Calculated properties

Pb5Bi2Se8 (P-3m1, no. 164) by r2SCAN+rVV10 -> field gradient Vzz (Bi) 0.32 ×10²¹ V/m², field gradient's asymmetry (Bi) 0.00, quadrupole coupling size (Bi) 3.30 MHz, highest NQR line (Bi) 0.551 MHz
wurtzite InN, non-spin-polarized by r2SCAN -> volume 15.6 Å³/atom; vs experimental value: InN (P63mc): volume = 15.39 Å³/atom (diffraction)
CaRuF5 (C2/c) by r2SCAN -> quadrupole coupling size (Ru) 201 MHz, highest NQR line (Ru) 56.7 MHz
TaNb3Se8 (R-3m, no. 166) by r2SCAN+rVV10 -> layer net moment 1.69 μB per formula unit, layer thickness between outermost nuclei 3.29 Å, layer spacing in the crystal 6.45 Å, shortest contact between layers 3.73 Å
Au3Ag2 (Immm, no. 71) by LDA (VWN) -> density of states within about 0.2 eV of the Fermi level 0.267 states/eV per atom
BaGeB2Se6 (P1) by r2SCAN (remark: signs depend on the cell's orientation) -> piezoelectric stress coefficient (e31) 0.07 C/m², piezoelectric stress coefficient (e32) 0.10 C/m², piezoelectric stress coefficient (e33) 0.61 C/m², piezoelectric stress coefficient (e34) 0.05 C/m², piezoelectric stress coefficient (e35) 0.22 C/m², piezoelectric stress coefficient (e36) 0.15 C/m²
Ba6Rh2PBr3 (C2/m, no. 12) by r2SCAN+rVV10 -> calculated band gap 1.12 eV
Pb3Ti2O5F4 (I4/mmm, no. 139) by PBEsol -> hole mass (harmonic mean over directions) 1.564 m_e
Hf2Ni9Cu (P4/mmm, no. 123) by r2SCAN -> field gradient Vzz (Cu) 0.27 ×10²¹ V/m², field gradient's asymmetry (Cu) 0.00, quadrupole coupling size (Cu) 1.44 MHz, highest NQR line (Cu) 0.719 MHz
HfSi2/SiGe(110) metal-semiconductor junction by r2SCAN -> interface energy 1.32 J/m²
BaLaO (P4/nmm, no. 129), compare: mixture by LDA -> volume in LDA 34.45 Å³ per atom, formation energy in LDA -1.969 eV per atom, largest moment on an atom in LDA 0.10 μB
CePdCl6 (P-1, no. 2) by r2SCAN+rVV10 -> energy above hull 91 meV/atom, cohesive energy 3.70 eV/atom, density 3.67 g/cm³
AgBS2 (R3c), interstitial Ag by r2SCAN with HSE06 band edges (remark: further charges may be stable) -> zero phonon line (hole capture at charge -1) 1.97 eV, relaxation energy (hole capture at charge -1) 0.37 eV, emission peak if radiative (hole capture at charge -1) 1.60 eV, emission width at 300 K (hole capture at charge -1) 0.34 eV
KBiHg2Br8 (P-1, no. 2) by r2SCAN+rVV10 -> nearest neighbours (Hg–Br) 2.52 Å, nearest neighbours (Bi–Br) 2.84 Å, nearest neighbours (K–Br) 3.24 Å
Fe2Co13 (P-1) by r2SCAN -> field gradient Vzz (Fe) 0.71 ×10²¹ V/m², field gradient's asymmetry (Fe) 0.40
Pd2Te3 (P-3m1, no. 164), (0001)-oriented surface, terminated by Te over Pd and Te by r2SCAN+rVV10 -> mean surface energy 0.40 J/m², cleavage energy 49.4 meV/Å², mean tensile surface stress averaged over directions 0.8 N/m